Calculated properties

Formula; Symmetry; System; observed; Method; Atomic volume [Å3/atom]
Li4NiCuGa2; #115; -; -; r²SCAN; 12.8
Mn2CoPt9; #123; -; -; r²SCAN; 14.8
KMnSn3O8; Cm; -; -; r2SCAN+U; 13.2
ZrSiNbN3; P3m1; -; -; r²SCAN; 10.1
MgPb3Sn2Te6; #12; at a pressure of 4 GPa; -; PET-OMat-S (machine-learned potential); 30.5
RbIO3; Pmn21; -; RbIO3 (Pm-3m): volume 18.47 Å³/atom (diffraction); r²SCAN; 18.7
TiV5Cr2; #139; -; -; SevenNet-l3i5 (machine-learned potential); 13.3
La2NiCu3Ga4; P-4m2; -; -; r²SCAN; 18.1
Cu2TiTe3; #12; -; volume 22.98 Å³/atom (diffraction); rev-vdW-DF2; 23.2
Ba2CaOs3O12; #5; -; -; r²SCAN; 13.5
CaThB4C4; #128; -; -; r²SCAN; 10.9
ZrCu2Sn; #225; -; -; mBEEF; 16.3
FeGeF7; P21/c; -; -; r2SCAN+U+rVV10; 11.7
BaCa2CuSi2O8; #164; -; -; SevenNet-0 (machine-learned potential); 12.9
Ni6PtSb; P-6m2; -; -; r²SCAN; 12.2
ZrTe; #109; -; ZrTe (P-6m2): volume 23.68 Å³/atom (diffraction); r²SCAN; 24.3
Y2AuPd3; #99; +1.5% uniaxial deformation along [100]; -; HSE06; 19.7
LiZn2GaAl; #119; -; -; vdW-DF-C09; 17.4
Li2USnTe4; #10; -; -; r2SCAN+rVV10; 29.2
Sc6CoGe2; #189; -; -; r²SCAN; 20.0
LaWO4F; #12; -; -; r²SCAN; 18.8
Ta4Ir; #87; -; -; r²SCAN; 17.1
La2Ru3Si5; #72; -; -; r²SCAN; 17.4
HfTaN2; #123; -; -; r²SCAN; 11.1
ScNbRuIn; #99; -; -; PBEsol; 18.1
LaMgB; #63; -; -; r²SCAN; 21.9
A15 V3Pt; Pm-3n; -; volume 13.95 Å³/atom (diffraction); SevenNet-l3i5 (machine-learned potential); 14.0
MnIrZn4; #12; +1.5% uniaxial deformation along [100]; -; SevenNet-0 (machine-learned potential); 13.8
InVO3; #2; -; -; r2SCAN+U; 11.5
Ga3AlAsSb3; #156; -3% uniaxial deformation along [11-20]; -; HSE12s; 27.0
TiMoN; #31; -; -; BEEF-vdW; 12.2
ScNi9Ge2; #123; -; -; r²SCAN; 11.5